DFT results

Formula	Space group	Case	Method	Remark	Volume per atom [Å3/atom]	measured
Ag2AuIn	P4/mmm	-	DFT-LDA	-	17.2	-
CoPd2Zn intermetallic	P4mm	-	HSE06 hybrid DFT	doubtful	14.3	-
BaCaMnSe3 (barium calcium manganese selenide)	Cmcm	-	r2SCAN+rVV10	-	27.5	-
Cu3W13 intermetallic	Amm2	-	r2SCAN meta-GGA	-	15.3	-
HfAuB (hafnium gold boride)	Cmcm	-	r2SCAN meta-GGA	-	14.0	-
Al3PAs2	P3m1	-	DFT (PBEsol)	-	22.0	-
Mg2STe	R3m	-	r2SCAN+D3(BJ)	-	27.4	-
CrSi2-type tantalum digermanide	-	-	PET-OMat-S (machine-learned potential)	-	16.5	volume 15.79 Å³/atom (diffraction)
MgHfIr2 intermetallic	Fm-3m	-	DFT (PBEsol)	-	15.8	-
Bi3InS6 (bismuth indium sulfide)	R3m	-	r2SCAN+D3(BJ)	-	25.1	-
La4NiIn	C2/c	-	r2SCAN meta-GGA	-	30.9	-
Sn4N4At3Br	Fmm2	-	vdW-DF2	-	27.7	-
ScInSe3 (scandium indium selenide)	P2/m	-	SevenNet-0+D3(BJ) (machine-learned potential)	-	28.7	-
AlTaWO7 (aluminum tantalum tungsten oxide)	Pnna	-	r2SCAN+rVV10	-	10.5	-
KH (potassium hydride)	Fm-3m	-	rev-vdW-DF2	-	22.3	volume 23.15 Å³/atom (diffraction)
Cd3Ga2Te6 (cadmium gallium telluride)	C2	-	HSE06 hybrid DFT	-	33.8	-
SiGe	P-4m2	-	optPBE-vdW	-	22.1	-
Mo3W3Si2	R32	1 + 1 superlattice	HSE06 hybrid DFT	-	14.6	-
Ga2NAs	R3m	+1.6% biaxial strain in the (0001) plane	DFT-LDA	-	16.7	-
Tl3ThCl7 (thallium thorium chloride)	Cm	-	r2SCAN+rVV10	-	30.3	-
Si7C	P-4m2	-0.5% biaxial strain in the (001) plane	DFT (PBEsol)	-	17.1	-
In2GaAlN2P2	Amm2	-	PET-OMAD-S (machine-learned potential)	-	17.4	-
BaN3Cl	P21/m	-	B3LYP+SOC	-	20.5	-
Rb5H4Cl	Immm	-	SOGGA	-	28.4	-
CsCl-type CoSi	Pm-3m	-4.5% biaxial strain in the (001) plane	r2SCAN-L	-	10.5	-
Ga3Al3P4N2	P3m1	-3.6% biaxial strain in the (11-20) plane	HSE06 hybrid DFT	-	16.1	-
GaBSbAs	Pmm2	-	PET-MAD-S 1.6 (machine-learned potential)	-	20.4	-
EuMnFeCmO6	F-43m	-	r2SCAN+U	-	11.3	-
Hf4V intermetallic	C2/m	-	MACE-MPA-0 (machine-learned potential)	-	20.6	-
AuBi intermetallic	Fm-3m	-	DFT (PBEsol)	-	24.8	-
AgIn2PSe2	I-4m2	-	DFT-LDA	-	25.7	-
Rb4BeP2 (rubidium beryllium phosphide)	R-3m	-	r2SCAN+rVV10	-	35.5	-